cubic antiperovskite AuK₃O | r²SCAN | frequency of the lowest Γ-point optical mode (negative values denote imaginary frequencies): 50.26 cm^-1
TiAg₂Sr₂Se₅ (space group C2/m) | r²SCAN | volume: 24.4 A^3/atom
orthorhombic Mo₃Fe₂O₁₂ | r2SCAN+U | largest atomic magnetic moment: 4.03 Bohr magnetons | magnetisation μ0M: 0.00 T | energy advantage of parallel spin alignment over the best alternative arrangement: -7 meV per magnetic atom [measured: Mo3Fe2O12 (monoclinic, P21/c): ordered moment 4.34 μB (for Fe, 2 K, average over the Fe sites, powder neutron diffraction)]
Cs₃O₃N (space group I4cm) | r²SCAN | nitrogen electric field gradient (Vzz): -11.4 ×10²¹ V/m² | nitrogen electric field gradient (EFG) asymmetry parameter: 0.27 | magnitude of the N quadrupole coupling constant: 5.64 MHz | highest NQR transition frequency for N: 4.61 MHz
Lu0.75Gd0.25TaO4 (space group P2/c), random alloy | r²SCAN | formation energy from the elements: -3.52 eV/atom
B1 CdTe, (110)-plane biaxial strain: +1.5% | SCAN | volume: 28.3 A^3/atom [measured: unstrained CdTe (F-43m): volume 34.01 Å³/atom (diffraction)]
zinc-blende InP (space group F-43m), B on P's site | r2SCAN+rVV10 with HSE06 band edges (remark: further charges may be stable) | N_unpaired (q = -1): 1 | N_unpaired (q = -2): 0.00
YLa₃Se₄ (space group Cmmm) | r2SCAN+rVV10 | σ_abs/V for a small spherical nanoparticle in water at λ = 400–700 nm: 40 μm²/μm³ | σ_abs/V for a small spherical nanoparticle in water at λ = 700–1350 nm: 15 μm²/μm³